First-principles data

## TiTaCu2 (Pmmm)
PBEsol results
lowest optical phonon at the zone centre (negative if imaginary): 107.0 cm⁻¹
mean linear thermal expansion coefficient at 300 K: 10.66 10⁻⁶/K
mean Grüneisen parameter at 300 K: 1.852
heat capacity at constant pressure at 300 K: 98.88 J/(mol K)
entropy at 298.15 K: 138.04 J/(mol K)

## Ge2HfO8Ti (Cmmm)
r²SCAN results
lowest optical phonon at the zone centre (negative if imaginary): 107.1 cm⁻¹
mean linear thermal expansion coefficient at 300 K: 4.525 10⁻⁶/K
mean Grüneisen parameter at 300 K: 1.120
heat capacity at constant pressure at 300 K: 217.1 J/(mol K)
entropy at 298.15 K: 186.4 J/(mol K)

## cubic perovskite BaNbO3
PET-OMAD-S (machine-learned potential) results
lowest optical phonon at the zone centre (negative if imaginary): 130.8 cm⁻¹
mean linear thermal expansion coefficient at 300 K: 6.987 10⁻⁶/K
mean Grüneisen parameter at 300 K: 1.489
heat capacity at constant pressure at 300 K: 103.40 J/(mol K)
entropy at 298.15 K: 111.75 J/(mol K)

## BTa (Cmcm)
PBEsol results
lowest optical phonon at the zone centre (negative if imaginary): 171.6 cm⁻¹
mean linear thermal expansion coefficient at 300 K: 4.716 10⁻⁶/K
mean Grüneisen parameter at 300 K: 1.539
heat capacity at constant pressure at 300 K: 37.60 J/(mol K)
entropy at 298.15 K: 37.48 J/(mol K)
lab value: heat capacity = 47.34 J/(mol K) (CrB type)

## GeHgSr2 (Fm-3m)
PBEsol results
lowest optical phonon at the zone centre (negative if imaginary): 58.16 cm⁻¹
mean linear thermal expansion coefficient at 300 K: 17.81 10⁻⁶/K
mean Grüneisen parameter at 300 K: 1.436
heat capacity at constant pressure at 300 K: 100.32 J/(mol K)
entropy at 298.15 K: 195.72 J/(mol K)

## Al3As2B3P4 (P3m1)
PBEsol results
lowest optical phonon at the zone centre (negative if imaginary): 55.36 cm⁻¹
mean linear thermal expansion coefficient at 300 K: 1.709 10⁻⁶/K
mean Grüneisen parameter at 300 K: 0.270
heat capacity at constant pressure at 300 K: 230.0 J/(mol K)
entropy at 298.15 K: 243.8 J/(mol K)

## Al4As3Bi (P-43m)
PET-OMAD-S (machine-learned potential) results
lowest optical phonon at the zone centre (negative if imaginary): 56.19 cm⁻¹
mean linear thermal expansion coefficient at 300 K: 2.054 10⁻⁶/K
mean Grüneisen parameter at 300 K: 0.242
heat capacity at constant pressure at 300 K: 180.32 J/(mol K)
entropy at 298.15 K: 251.04 J/(mol K)

## 4H-CSi
PBEsol results
lowest optical phonon at the zone centre (negative if imaginary): 188.6 cm⁻¹
mean linear thermal expansion coefficient at 300 K: 2.270 10⁻⁶/K
thermal expansion coefficient across the c axis at 300 K: 2.226 10⁻⁶/K
thermal expansion coefficient along the c axis at 300 K: 2.358 10⁻⁶/K
mean Grüneisen parameter at 300 K: 0.693
heat capacity at constant pressure at 300 K: 27.24 J/(mol K)
lab value: linear thermal expansion coefficient = 4 10⁻⁶/K (4H), linear thermal expansion coefficient = 4.2 10⁻⁶/K (4H, in the basal plane), linear thermal expansion coefficient = 4.68 10⁻⁶/K (4H, along c), heat capacity = 27.6 J/(mol K) (4H, 298 K); CSi (phase not stated): Grüneisen parameter = 0.76 (high-temperature value, thermal expansion)

## Al2As3Ga2P (Cmm2)
PBEsol results
lowest optical phonon at the zone centre (negative if imaginary): 74.56 cm⁻¹
mean linear thermal expansion coefficient at 300 K: 4.252 10⁻⁶/K
mean Grüneisen parameter at 300 K: 0.568
heat capacity at constant pressure at 300 K: 178.96 J/(mol K)
entropy at 298.15 K: 231.52 J/(mol K)

## Al3AsInN3 (Pm)
PET-OMAD-S (machine-learned potential) results
lowest optical phonon at the zone centre (negative if imaginary): 86.42 cm⁻¹
mean linear thermal expansion coefficient at 300 K: 5.345 10⁻⁶/K
mean Grüneisen parameter at 300 K: 0.922
heat capacity at constant pressure at 300 K: 150.88 J/(mol K)
entropy at 298.15 K: 152.00 J/(mol K)

## As4BeMgSn2 (I-4)
PBEsol results
lowest optical phonon at the zone centre (negative if imaginary): 64.00 cm⁻¹
mean linear thermal expansion coefficient at 300 K: 4.590 10⁻⁶/K
mean Grüneisen parameter at 300 K: 0.528
heat capacity at constant pressure at 300 K: 181.36 J/(mol K)
entropy at 298.15 K: 261.36 J/(mol K)

## CdN2Si (I-42d)
PET-OMAD-S (machine-learned potential) results
lowest optical phonon at the zone centre (negative if imaginary): 104.0 cm⁻¹
mean linear thermal expansion coefficient at 300 K: 3.611 10⁻⁶/K
mean Grüneisen parameter at 300 K: 0.815
heat capacity at constant pressure at 300 K: 67.76 J/(mol K)
entropy at 298.15 K: 69.44 J/(mol K)

## Sc2AlN3 (Immm)
PET-OMAD-S (machine-learned potential) results
lowest optical phonon at the zone centre (negative if imaginary): 140.4 cm⁻¹
mean linear thermal expansion coefficient at 300 K: 10.39 10⁻⁶/K
mean Grüneisen parameter at 300 K: 2.246
heat capacity at constant pressure at 300 K: 112.86 J/(mol K)
entropy at 298.15 K: 90.18 J/(mol K)

## TaB2 (R-3m)
r²SCAN results
lowest optical phonon at the zone centre (negative if imaginary): 337.0 cm⁻¹
mean linear thermal expansion coefficient at 300 K: 4.636 10⁻⁶/K
thermal expansion coefficient across the c axis at 300 K: 4.941 10⁻⁶/K
thermal expansion coefficient along the c axis at 300 K: 4.026 10⁻⁶/K
mean Grüneisen parameter at 300 K: 1.292
heat capacity at constant pressure at 300 K: 53.04 J/(mol K)
lab value: TaB2 (P6/mmm): linear thermal expansion coefficient = 8.2 10⁻⁶/K (300 to 1300 K), linear thermal expansion coefficient = 5.85 10⁻⁶/K (polycrystal, in the basal plane, 298 to 1023 K, high-temperature X-ray diffraction), linear thermal expansion coefficient = 7.14 10⁻⁶/K (along c, 300 to 1000 K, X-ray diffraction), heat capacity = 48.12 J/(mol K) (298.15 K)

## AlHfIrRu (F-43m)
PET-OMAD-S (machine-learned potential) results
lowest optical phonon at the zone centre (negative if imaginary): 172.1 cm⁻¹
mean linear thermal expansion coefficient at 300 K: 6.599 10⁻⁶/K
mean Grüneisen parameter at 300 K: 1.695
heat capacity at constant pressure at 300 K: 93.16 J/(mol K)
entropy at 298.15 K: 118.16 J/(mol K)

## Nb3Ti (Fm-3m)
PBEsol results
lowest optical phonon at the zone centre (negative if imaginary): 119.7 cm⁻¹
mean linear thermal expansion coefficient at 300 K: 8.632 10⁻⁶/K
mean Grüneisen parameter at 300 K: 1.745
heat capacity at constant pressure at 300 K: 101.64 J/(mol K)
entropy at 298.15 K: 149.12 J/(mol K)